Calculated properties

BiAsS3 in Pnma, orthorhombic, valence-band holes by r²SCAN with spin–orbit coupling (remark: The undoped crystal's own electrons and holes change the coefficient by 10 μV/K or more up to 10¹⁹ per cm³ at 900 K, and the second set's often at heavier doping and lower temperature too. Those values hang on the gap, and on giving electrons and holes the same relaxation time. r2SCAN usually makes a gap too narrow. HSE06 gives these bands a gap of 1.29 eV) -> 300 K Seebeck coefficient when doped to 1e+18 carriers per cubic centimeter 612 uV/K, 300 K Seebeck coefficient when doped to 1e+19 carriers per cubic centimeter 416 uV/K, 300 K Seebeck coefficient when doped to 1e+20 carriers per cubic centimeter 233 uV/K, 300 K Seebeck coefficient when doped to 1e+21 carriers per cubic centimeter 76 uV/K
amorphous Ga0.4O0.6, point defect W_Ga, mean over sites by HSE (remark: this method failed its lab check; a learned potential made the glass) -> (+3/+2) CTL above the VBM 2.69 eV, (+3/+2) CTL below the CBM 1.05 eV, (+2/+1) CTL above the VBM 3.38 eV, (+2/+1) CTL below the CBM 0.37 eV
Ta4NbGa3 in I4/mmm by GGA-PBEsol -> power reflection coefficient at 589 nm 56.98 %, refractive index at a wavelength of 589 nm 3.441, refractive index at a wavelength of 193 nm 1.806, 193 nm extinction coefficient 2.501
VPtHfS6 in P312, trigonal by HSE06+D3(BJ) -> magnetic moment per atom 0.1 Bohr magnetons per atom
Cu5IrSc6 in Cmmm, orthorhombic by r²SCAN -> shortest Sc–Cu bond length 2.78 Å, shortest Sc–Ir bond length 2.78 Å
Mo7Ta in Immm, orthorhombic by the Boltzmann equation for a metal (on r²SCAN's electron-phonon coupling, with PBEsol's spin-orbit correction) -> conduction-electron mean free path at room temperature calculated with r2SCAN plus any correction for spin-orbit interaction 15.1 nm, ρph(300 K) 6.47 μΩ·cm, r2SCAN resistivity of a square wire of width 8 nm at room temperature, including any spin-orbit correction 15.2 μΩ·cm, r2SCAN Drude scattering time τ of electrons at room temperature, including any SOC correction 15.5 fs, r2SCAN electrical resistivity anisotropy ratio (max/min, including any SOC correction) 1.28, ρph(300 K) along the best-conducting direction (r2SCAN, SOC-corrected where applicable) 5.90 μΩ·cm
ordered ferroelectric Hf0.5Zr0.5O2, magnesium interstitial migration, doubly positive by r²SCAN -> [1 0 0] migration barrier 2.37 eV, activation barrier for migration along the (0 1 0) plane (upper bound) 2.82 eV, upper bound on the 3D migration barrier 3.44 eV
In2Li2SiSe6 in Cc, monoclinic by LAK -> length of lattice vector a 12.944 Å, b lattice parameter 7.523 Å, lattice parameter c 12.903 Å, unit cell parameter beta 109.87 deg; vs observed: a = 12.621, b = 7.379, c = 12.58 Å (single crystal, 296 K, single-crystal diffraction, on the paper's own axes)
FeScF6 in R-3, at 300 K by r²SCAN+U -> κL,a 4.0 W/m-K, κph ∥ b 4.0 W/m-K, lattice thermal conductivity κl in the c direction 5.5 W/m-K
Sr2ZnSbP in P21/m by HSE06 with spin–orbit coupling -> Seebeck coefficient S of the undoped material in its most conductive direction at 600 K 570 uV/K, Seebeck coefficient S of the undoped material in its most conductive direction at 900 K 377 uV/K
Pt2CoSc in P4/mmm, tetragonal by r²SCAN -> DOS at the Fermi level 0.34 per eV per atom
Zn4MgY in P6/mmm, hexagonal by r²SCAN -> electric field gradient (EFG) Vzz at zinc nuclei 4.24 ×10²¹ V/m², asymmetry parameter η of the Zn EFG tensor 0.00, Zn quadrupolar coupling constant CQ (absolute value) 12.5 MHz, highest Zn NQR frequency 3.75 MHz